CaZrNb₂O₈ in I4̄m2; DD-r2SCANH; calculated lowest direct band-gap energy E_dir: 5.683 eV; median optical transition energy E_med: 10.34 eV
YAlO₃ in Imma, -3% [100] uniaxial strain; HSE06; calculated lowest direct band-gap energy E_dir: 6.010 eV
HgTeSe₂ in C2/m, two-dimensional structure, 5 monolayers; HSEsol; calculated lowest direct band-gap energy E_dir: 1.118 eV
ordered AlP₀.₅Sb₀.₅ in R3m, (101̄0)-plane biaxial strain: -4.5%, cell clamped out of plane; HSE06; calculated lowest direct band-gap energy E_dir: 0.979 eV
Rb₂LiAsF₆ in Fm3̄m; N12; calculated lowest direct band-gap energy E_dir: 5.125 eV
KPH in P1, -1.5% [100] uniaxial strain; evGW0@r2SCAN; calculated lowest direct band-gap energy E_dir: 3.973 eV
KMg4Bi3 in R-3m; DD-r2SCANH; calculated lowest direct band-gap energy E_dir: 0.780 eV
WMoSSe₃ in C2/m; HSE06+D3(BJ); calculated lowest direct band-gap energy E_dir: 1.803 eV
Mg₂Hf₂Pt₄SbAs₃ in C2, (001)-plane biaxial strain: -2.4%, cell clamped out of plane; revM06 (remark: doubtful); calculated lowest direct band-gap energy E_dir: 0.974 eV
C₅H₉NO₆S in P1̄, -1.5% [001] uniaxial strain; r2SCAN+D3(BJ); calculated lowest direct band-gap energy E_dir: 3.564 eV
ScInCO in P63mc; DD-PBE0; calculated lowest direct band-gap energy E_dir: 1.538 eV
CsSbO2 in C2/c; AM05; calculated lowest direct band-gap energy E_dir: 2.381 eV
Hf3TiO8 in R-3m; HSE06; calculated lowest direct band-gap energy E_dir: 3.617 eV
HfZr₂SnC₄ in P3m1; PBEsol; calculated lowest direct band-gap energy E_dir: 0.885 eV
Na₂HgSe₂ in I4/mmm; GW (G0W0 from r2SCAN); calculated lowest direct band-gap energy E_dir: 3.165 eV
GaAl₅P₄As₂ in Cm, ε_biax = -2% in the (001) plane; HSE06@PBE; calculated lowest direct band-gap energy E_dir: 2.359 eV
MgZn2O3 in Imm2; PBEsol; calculated lowest direct band-gap energy E_dir: 1.406 eV [experimental value: MgZn2O3 (alloy, P63mc): band gap = 3.99 eV (film, optical transmission)]
SrO in P4₂/mnm; evGW0@r2SCAN; calculated lowest direct band-gap energy E_dir: 3.925 eV [experimental value: SrO (phase not stated): smallest direct gap = 5.79 eV (2 K, at X)]
Ag₄SiSe₄ in Cm; HSE06; calculated lowest direct band-gap energy E_dir: 1.414 eV
In₂Al₃GaAs₄P₂ in Cm, at 4 gigapascals; evGW@r2SCAN; calculated lowest direct band-gap energy E_dir: 1.622 eV
Ge₃O₄ in P2₁/c; DD-RSH-CAM; calculated lowest direct band-gap energy E_dir: 3.979 eV
Ga₄SnAs₂Se in I4̄2m; M08-HX; calculated lowest direct band-gap energy E_dir: 3.277 eV
alpha-ThCl₄, (101)-oriented surface, 11.5 Å thick layer; PBEsol; calculated lowest direct band-gap energy E_dir: 3.923 eV
ZnTe in R-3m; HSE06+D3(BJ); calculated lowest direct band-gap energy E_dir: 1.702 eV [experimental value: ZnTe (F-43m): band gap = 2.26 eV (bulk)]